Simulation summary

CSi5 (R32), -0.5% biaxial strain in the (0001) plane; HSE06 hybrid DFT; volume: 15.9 Å³/atom
stannous sulfide (SnS) (Cmc2_1), temperature: 300; Boltzmann equation in PET-MAD, on a structure that the potential relaxed and DFT didn't; share of the lattice thermal conductivity that is tunnelling between modes at 300 K by the Boltzmann equation in a learned potential: 2.40 %; share of the heat-carrying phonons' scattering that is by four-phonon collisions at 300 K by the Boltzmann equation in a learned potential: 9.0 %; free path beyond which half of the heat is carried at 300 K by the Boltzmann equation in a learned potential: 15.0 nm; lattice thermal conductivity along a at 300 K by the Boltzmann equation in a learned potential: 5.17 W/(m K); lattice thermal conductivity along b at 300 K by the Boltzmann equation in a learned potential: 1.06 W/(m K); lattice thermal conductivity along c at 300 K by the Boltzmann equation in a learned potential: 2.62 W/(m K) [measured: SnS (Pnma): thermal conductivity = 1.23 W/(m K) (polycrystal, 295 K, less the electrons' part, laser flash)]
SrCaAu intermetallic (I4mm); r2SCAN meta-GGA; nearest neighbours (Ca–Au): 3.12 Å; nearest neighbours (Sr–Au): 3.29 Å
Ti2C (P-31m); r2SCAN meta-GGA; formation energy: -0.71 eV/atom
(001) orthorhombic perovskite strontium hafnium oxide surface (Pnma), top layer 2 O, then O; r2SCAN meta-GGA; calculated gap at face: 4.31 eV
PtAu3Ga8 intermetallic (Pm-3m); r2SCAN meta-GGA; formation energy: -0.33 eV/atom
Na6MnBr6Cl2 (Fm-3m); r2SCAN + SOC; magnetic anisotropy constant: -0.0045 MJ/m³; magnetic anisotropy energy: -0.011 meV per magnetic atom
AuTiS2 (R-3m); r2SCAN meta-GGA (remark: metallic, and in good metals electrons carry most of the heat); bulk over shear modulus: 2.47; longitudinal sound speed: 4.55 km/s; transverse sound speed: 2.33 km/s; mean sound speed: 2.61 km/s; Debye temperature: 292 K; minimum lattice thermal conductivity: 0.72 W/(m K)
Cs2MgNiCl6 (P-3m1); r2SCAN+U+rVV10; magnetic moment: 0.00 μB/atom
CoFe2V3(PO4)6 (P1); r2SCAN+U; electron density of states mass: 15 m_e; effective density of conduction states at 300 K: 1.4e+21 per cm³; distance to the next conduction band of its spin: 0.00 eV; distance to the conduction bottom of the other spin: 0.01 eV; hole density of states mass: 19 m_e; effective density of valence states at 300 K: 2.1e+21 per cm³
LuNbO4 (C2/c), on the lattice of BiNbO4; HSE06+BSE (remark: doubtful); binding energy of the lowest direct exciton: 0.803 eV; energy of the lowest bright exciton: 4.704 eV; refractive index at 589 nm with excitons: 2.213
MnNiAs (P-62m); r2SCAN meta-GGA; mean on site force constant (Mn): 84 N/m; mean on site force constant (Ni): 102 N/m; mean on site force constant (As): 167 N/m
LiTaO3 (R-3c); B3LYP (remark: without LO-TO splitting); highest zone-center phonon: 908 cm-1
calcium copper oxide CaCuO2 (P4/mmm), S_O, substitution level 1/16; optPBE-vdW; density of states within about 0.4 eV of the Fermi level: 0.213 states/eV per atom
C15 ytterbium dialuminide; PBE+D3; formation energy: -0.44 eV/atom
Rb2GaTe3O12 (R-3m); r2SCAN meta-GGA; nearest neighbours (Te–O): 1.87 Å; nearest neighbours (Ga–O): 1.96 Å; nearest neighbours (Rb–O): 3.02 Å
strontium chromium antimonide SrCr2Sb2 (P-3m1); MS-B86bl; formation energy: -0.26 eV/atom
amorphous Ge22In17Te61; r2SCAN+rVV10 (remark: a learned potential made the glass); electronic dielectric constant: 16.1; static dielectric constant: 34.2
lanthanum titanium oxide La3TiO6 (Cmc2_1); r2SCAN+U+rVV10; calculated band gap: 0.94 eV
Hf2TiNi4Sb4 (I-42m), electrons; r2SCAN + SOC (remark: The undoped crystal's own electrons and holes change the coefficient by 10 μV/K or more up to 10¹⁸ per cm³ at 600 K and up to 10¹⁹ at 900 K, and the second set's often at heavier doping and lower temperature too. Those values hang on the gap, and on giving electrons and holes the same relaxation time. HSE06 gives these bands a gap of 0.73 eV); highest power factor over relaxation time (with a coefficient of at least 100 microvolt per K, 300 K): 16 ×10¹⁰ W/(m K² s)
YbCd intermetallic (Pm-3m), (111) facet, top layer Yb, then Cd and, on the other side, top layer Cd, then Yb; r2SCAN meta-GGA; mean surface energy: 0.93 J/m²; mean tensile surface stress averaged over directions: 0.3 N/m
Tl2FeBr2F2 (C2/m); r2SCAN+U+rVV10; energy above hull: 45 meV/atom; density: 6.74 g/cm³; formation energy with spin-orbit coupling: -1.533 eV/atom
Nb4GaC2N (P-6m2); r2SCAN meta-GGA; permittivity at 633 nm (ε1): 5.7; permittivity at 633 nm (ε2): 20
ZrTi2Al intermetallic (Amm2); r2SCAN meta-GGA; largest atomic moment: 0.51 μB; magnetisation: 0.00 T; size of the spin polarisation at Fermi level: 0.00 %